Computed values

hybrid DFT (HSE06) gives monoclinic Cu2In3Au2 (C2/m) a volume of 18.7 Å³ per atom.
DFT (r2SCAN) predicts that monoclinic RhPd3B2 (Pm) has a resistivity times mean free path along worst axis of 27.9 ×10⁻¹⁶ Ω m².
DFT (r2SCAN) gives tetragonal YVFe2 (P4/mmm) an energy of formation of 0.17 eV per atom.
Measurements on GaV4S8 (F-43m) find a band gap of 0.26 eV (cubic lacunar spinel, single crystal, 300 K, infrared reflectivity). DFT (r2SCAN) predicts that lacunar spinel GaV4S8 (F-43m) has a calculated band gap of 0.00 eV.
r2SCAN with HSE06 band edges predicts that a H_i center in tetragonal CdBeS2 (I-42d) (in the growth that favours it most) has a formation energy with Fermi level in mid gap of 1.95 eV.
r2SCAN with spin–orbit coupling predicts that Hf4Fe3Cu (P4/mmm) has a magnetic anisotropy constant of -2.65 MJ/m³ and a magnetic anisotropy energy of -0.70 meV per magnetic atom.
r2SCAN+rVV10 predicts that monoclinic PbPdPaSe3 (P2_1/m) has an energy of formation of -1.00 eV per atom.
DFT (r2SCAN) predicts that orthorhombic HfSiAs (Pnma) has a density of 8.81 g/cm³, an energy above competing phases of 61 meV/atom, a cohesive energy of 5.34 eV/atom and a states at Fermi level of 0.39 per eV per atom.
DSH predicts that MgAl2O4 spinel (Fd-3m) has a calculated band gap of 9.03 eV.
HSE06 with spin–orbit coupling predicts that electrons in cubic Ga7AlAs8 (F-43m) has a highest power factor over relaxation time (300 K) of 6.3 ×10¹⁰ W/(m K² s), a highest power factor over relaxation time (600 K) of 32 ×10¹⁰ W/(m K² s) and a highest power factor over relaxation time (900 K) of 76 ×10¹⁰ W/(m K² s).
r2SCAN+rVV10 gives Tl2PaSn2S6 (C2/m) a nearest neighbours (Pa–S) of 2.65 Å, a nearest neighbours (Sn–S) of 2.75 Å and a nearest neighbours (Tl–S) of 3.16 Å.
r2SCAN+rVV10 gives monoclinic BaAlBrCl4 (C2/m) an electron density of states mass of 0.53 m_e, an effective density of conduction states at 300 K of 9.7e+18 per cm³, a distance to the next conduction band of 0.59 eV, a hole mass of 5.6 m_e, a hole density of states mass of 10 m_e and an effective density of valence states at 300 K of 8e+20 per cm³.
DFT (r2SCAN) predicts that hexagonal CaMgGe (P6_3/mmc) has a density of states within about 0.2 eV of the Fermi level of 0.094 states/eV per atom, a shear modulus (Hill average) of 35.17 GPa, a Young's modulus (Hill average) of 83.30 GPa, an elastic constant C11 of 117.6 GPa, an elastic constant C12 of 36.93 GPa and an elastic constant C13 of 25.96 GPa.
DFT (r2SCAN) predicts that monoclinic Ba2PtGa (P2_1/m) has an elastic constant (C46) of -0.6 GPa.
DFT (PBEsol) gives rhombohedral KLu2FeS6 (R-3) a net moment of 0.26 μB per atom.
r2SCAN+U predicts that tetragonal NpCl4 (I4_1/amd) has a mean Bader basin volume (Np) of 17.8 Å³ and a mean Bader basin volume (Cl) of 28.5 Å³.